LDA gives LiHgP (F$\bar{4}$3m, #216) a longitudinal sound velocity v$_l$ (polycrystalline) of 3.970 km s⁻¹, a shear sound speed (polycrystalline) of 2.250 km s⁻¹ and a θ$_D$ from the mean sound velocity of 283.8 K.
PET-OMAD-S (machine-learned potential) predicts that rock-salt zirconium monocarbide (at 6 GPa) has a longitudinal sound velocity v$_l$ (polycrystalline) of 7.868 km s⁻¹, a shear sound speed (polycrystalline) of 4.620 km s⁻¹ and a θ$_D$ from the mean sound velocity of 659.0 K. When ZrC (Fm-3m) at ambient pressure is measured, the longitudinal speed of sound is 8.24 km/s (298 K). When ZrC (NaCl type, Fm-3m) at ambient pressure is measured, the Debye temperature is 690 K (from elastic constants).
PBEsol gives magnesium silicide (Mg$_2$Si) (Fm$\bar{3}$m, #225) a longitudinal sound velocity v$_l$ (polycrystalline) of 7.668 km s⁻¹, a shear sound speed (polycrystalline) of 4.813 km s⁻¹ and a θ$_D$ from the mean sound velocity of 571.2 K. When Mg2Si (Fm-3m) is measured, the Debye temperature is 578 K (from elastic constants, from measured elastic constants).
PET-OMAD-S (machine-learned potential) predicts that trogtalite (cobalt diselenide) has a longitudinal sound velocity v$_l$ (polycrystalline) of 5.361 km s⁻¹, a shear sound speed (polycrystalline) of 3.085 km s⁻¹ and a θ$_D$ from the mean sound velocity of 407.9 K. When it is measured, the Debye temperature is 345 K (calorimetric, low-temperature specific heat).
PBEsol predicts that rock-salt tin monoselenide (Fm$\bar{3}$m, #225) has a longitudinal sound velocity v$_l$ (polycrystalline) of 3.990 km s⁻¹, a shear sound speed (polycrystalline) of 2.280 km s⁻¹ and a θ$_D$ from the mean sound velocity of 253.6 K. As measured, SnSe (Pnma) has a transverse speed of sound of 1250 m/s (ultrasonic pulse echo). As measured, SnSe (orthorhombic distorted rock salt, Pnma) has a Debye temperature of 188 K (300 K). As measured, SnSe (α, Pnma) has a longitudinal speed of sound of 2717 m/s, or 2.717 km/s.
PBEsol gives YPtAs (F$\bar{4}$3m, #216) a longitudinal sound velocity v$_l$ (polycrystalline) of 4.181 km s⁻¹, a shear sound speed (polycrystalline) of 2.006 km s⁻¹ and a θ$_D$ from the mean sound velocity of 242.6 K.
PBEsol gives rock-salt LiCl (Fm-3m) a longitudinal sound velocity v$_l$ (polycrystalline) of 5.562 km s⁻¹, a shear sound speed (polycrystalline) of 3.316 km s⁻¹ and a θ$_D$ from the mean sound velocity of 431.8 K. Experiment gives LiCl (Fm-3m) a longitudinal speed of sound of 5.26 km/s (298 K), a transverse speed of sound of 3.06 km/s (at 298 K) and a Debye temperature of 420 K.
r2SCAN gives TaTiGe$_2$Si$_2$ (F222, #22) a longitudinal sound velocity v$_l$ (polycrystalline) of 6.260 km s⁻¹, a shear sound speed (polycrystalline) of 3.839 km s⁻¹ and a θ$_D$ from the mean sound velocity of 511.0 K.
LDA gives B2 IrAl (Pm$\bar{3}$m, #221) a longitudinal sound velocity v$_l$ (polycrystalline) of 5.363 km s⁻¹, a shear sound speed (polycrystalline) of 2.722 km s⁻¹ and a θ$_D$ from the mean sound velocity of 384.4 K.
PET-OMAD-S (machine-learned potential) predicts that rock-salt NbC (Fm-3m) (at 6 GPa) has a longitudinal sound velocity v$_l$ (polycrystalline) of 7.788 km s⁻¹, a shear sound speed (polycrystalline) of 4.240 km s⁻¹ and a θ$_D$ from the mean sound velocity of 637.2 K. When NbC (Fm-3m) at ambient pressure is measured, the Debye temperature is 790 K (calorimetric, T³ term of the low-temperature heat capacity).
PET-OMAD-S (machine-learned potential) predicts that rock-salt silver(I) chloride (Fm$\bar{3}$m, #225) has a longitudinal sound velocity v$_l$ (polycrystalline) of 3.297 km s⁻¹, a shear sound speed (polycrystalline) of 1.163 km s⁻¹ and a θ$_D$ from the mean sound velocity of 144.6 K. In experiments on it, the longitudinal speed of sound is 3.132 km/s (rock salt, 293 K, Hill average of single-crystal constants, ultrasonic pulse), the transverse speed of sound is 1.206 km/s (rock salt, 300 K, Hill average of single-crystal constants, ultrasonic pulse) and the Debye temperature is 180 K (calorimetric, fit at T near theta/2).
PBEsol predicts that OsTe2 (Pa-3) has a longitudinal sound velocity v$_l$ (polycrystalline) of 4.942 km s⁻¹, a shear sound speed (polycrystalline) of 2.909 km s⁻¹ and a θ$_D$ from the mean sound velocity of 343.7 K.
PET-OMAD-S (machine-learned potential) predicts that antifluorite lithium sulphide (Fm$\bar{3}$m, #225) (at 10 GPa) has a longitudinal sound velocity v$_l$ (polycrystalline) of 8.628 km s⁻¹, a shear sound speed (polycrystalline) of 4.894 km s⁻¹ and a θ$_D$ from the mean sound velocity of 695.6 K.
PET-OMAD-S (machine-learned potential) predicts that Nb (Im-3m) (at 4 GPa) has a longitudinal sound velocity v$_l$ (polycrystalline) of 4.627 km s⁻¹, a shear sound speed (polycrystalline) of 1.635 km s⁻¹ and a θ$_D$ from the mean sound velocity of 214.8 K. Experiment gives Nb (Im-3m) at ambient pressure a Debye temperature of 276 K (calorimetric, low-temperature limit). Experiment gives Nb (bcc, Im-3m) at ambient pressure a longitudinal speed of sound of 5100 m/s (293 K) and a transverse speed of sound of 2100 m/s.
PBEsol predicts that diamond cubic silicon (Fd$\bar{3}$m, #227) has a longitudinal sound velocity v$_l$ (polycrystalline) of 8.702 km s⁻¹, a shear sound speed (polycrystalline) of 5.150 km s⁻¹ and a θ$_D$ from the mean sound velocity of 624.9 K. Experimentally, it has a longitudinal speed of sound of 9101 m/s, a transverse speed of sound of 5.84 km/s (approximate) and a Debye temperature of 650 K (diamond, 0 K).
MACE-MPA-0 (machine-learned potential) gives PtMg$_2$ (Fm$\bar{3}$m, #225) a longitudinal sound velocity v$_l$ (polycrystalline) of 3.802 km s⁻¹, a shear sound speed (polycrystalline) of 1.870 km s⁻¹ and a θ$_D$ from the mean sound velocity of 228.8 K.